Computed values

We ran PBEsol+DMFT at 600 K, paramagnetic on AgMnO₂ (#12) (double counting: following, kelvin: 600) and found that its paramagnetic bandgap Eg calculated with DMFT is 1.6 eV, its largest screened local moment along one axis from paramagnetic DMFT is 3.9 Bohr magnetons and its largest DMFT instantaneous local moment m_inst along the spin quantisation axis is 3.98 Bohr magnetons. Measurements on AgMnO2 (C2/m) find a band gap of 1.43 eV (powder, indirect optical transition). We ran DFT-r2SCAN on Ag₂ScInF₁₂ (#2) and found that its magnetization M is 0.00 Bohr magnetons per atom. We ran DFT-r2SCAN on ThMn₂Si₂ (#139) and found that its highest magnetic moment on any atom is 3.35 Bohr magnetons, its magnetization is 0.00 T, its Fermi-level spin polarization magnitude is 0.0 % and its ferromagnetic stabilization energy relative to the lowest competing magnetic order is -106 meV per magnetic atom. Experiment gives ThMn2Si2 (I4/mmm) an ordered moment of 1.75 μB (tetragonal, for Mn). We ran r2SCAN+rVV10 on K2ReCl6 (P4/mmm) and found that its cell volume per atom is 25.4 Å^3/atom. When K2ReCl6 (Fm-3m) is measured, the volume is 26.64 Å³/atom (diffraction). When SrCrO2 (P4/mmm) is calculated with r2SCAN+U+rVV10, the magnetization M is 0.00 Bohr magnetons per atom. When TlSbO₃ (#227) is calculated with DFT-r2SCAN, the formation energy from the elements is -1.32 eV per atom. We ran DFT-r2SCAN on CrMn3Sb4 (P2/m) and found that its highest magnetic moment on any atom is 3.98 Bohr magnetons, its magnetization is 0.98 T, its Fermi-level spin polarization magnitude is 28 % and its ferromagnetic stabilization energy relative to the lowest competing magnetic order is 45 meV per magnetic atom. When Cd4Te3Se (Pmm2) is calculated with r2SCAN+rVV10, the cell volume per atom is 33.0 Å^3/atom. When La2O2Se (I4/mmm) is calculated with DFT-r2SCAN (remark: without LO-TO splitting), the highest Γ-point phonon frequency is 447 cm^-1. When half-Heusler LaPtBi (#216) is calculated with r2SCAN+rVV10, the shear modulus is 37 GPa and the Young modulus is 97 GPa. We ran DFT-HSE06 on PbPtTe (#29) and found that its computed energy gap is 0.00 eV. We ran r2SCAN+rVV10 on AlOs(CN)₅ (#44) (remark: without LO-TO splitting) and found that its highest Γ-point phonon frequency is 2246 cm^-1. When TiBr₃ (#167) (double counting: following, kelvin: 600) is calculated with PBEsol+DMFT at 600 K, the magnetic-ion PDOS normalized to the total DOS at the poorer DMFT gap edge (0 when the gap is absent or determined by a wide band) is 0.0 %. When Rb₂O₂ (#171) is calculated with DFT-r2SCAN, the cell volume per atom is 29.0 Å^3/atom. When LaRhIr₂Ga₂ (#65) is calculated with DFT-r2SCAN, the magnetization M is 0.00 Bohr magnetons per atom. When TlRu₂VO₈ (#5) is calculated with DFT-r2SCAN, the cell volume per atom is 14.2 Å^3/atom. We ran PET-OMAD-S (machine-learned potential) on SrCd₃O₄ (#221) and found that its Voigt–Reuss–Hill shear modulus is 56.10 GPa, its polycrystalline Young's modulus (Hill) is 146.2 GPa, its highest phonon frequency at q = 0 for the cell used in the calculation is 434.6 cm^-1, its energy relative to the composition-weighted average of CdO and SrO in their Fm3̄m forms is 29.85 meV/atom, its Voigt-Reuss-Hill Poisson ratio ν_VRH is 0.303 and its longitudinal acoustic velocity (polycrystalline average) is 5.210 km/s. When LiBaAgS₂ (#156) is calculated with a fit to the RPA's screening (on r2SCAN's bands), the screening wave vector is 1.25 Å⁻¹. When LuMg2S3 (C2/m) is calculated with DFT-r2SCAN, the magnetization M is 0.00 Bohr magnetons per atom. When KAuTe₂ (#127) is calculated with r2SCAN+rVV10, the ε(0) is 11.9. We ran r2SCAN+rVV10 on K2NiVCl6 (I4/m) and found that its cell volume per atom is 22.4 Å^3/atom. We ran DFT-r2SCAN on MgCdO₂ (#227) and found that its cell volume per atom is 11.2 Å^3/atom. When rock-salt AgCl is calculated with DFT-r2SCAN, the cell volume per atom is 21.3 Å^3/atom. Experiment gives AgCl (Fm-3m) a volume of 21.33 Å³/atom (diffraction). We ran DFT-PBEsol on La3TlO (Pm-3m) and found that its twice the first moment of the Eliashberg function α²F(ω) is 103 meV² and its electron-phonon-coupling-weighted log-average phonon energy is 12.2 meV. We ran DFT-r2SCAN on CaO₃(BrO₃) (#11) and found that its cell volume per atom is 16.9 Å^3/atom. We ran PBEsol+DMFT at 1200 K on La₂AlVO₆ (#14) (double counting: following, kelvin: 1200) and found that its magnetic-ion PDOS normalized to the total DOS at the poorer DMFT gap edge (0 when the gap is absent or determined by a wide band) is 84 %. When K₃Cu₃As₂ (#166) is calculated with an independent-particle absorption spectrum (r2SCAN+rVV10, shifted to HSE06's gap), the birefringence at 589 nm is 0.760, the n at 589 nm is 3.33 and the computed absorption onset relative to the band gap is 0.01 eV. We ran HSE06@PBE on MgCdZn2S4 (P3m1) and found that its computed direct gap Eg,dir is 2.731 eV. When CsBrCl₄ (#2) is calculated with r2SCAN+rVV10, the computed Kane energy at the minimum direct band gap is 0.14 eV. When Ac2ZnGeO6 (Fm-3m) is calculated with DFT-r2SCAN, the energy relative to the most stable decomposition products is 14 meV/atom. When Li₂MgIrGe (#160) is calculated with DFT-PBE, the cell volume per atom is 14.9 Å^3/atom. We ran DFT-r2SCAN on In₃I₂Br (#63) and found that its formation energy from the elements is -0.61 eV per atom.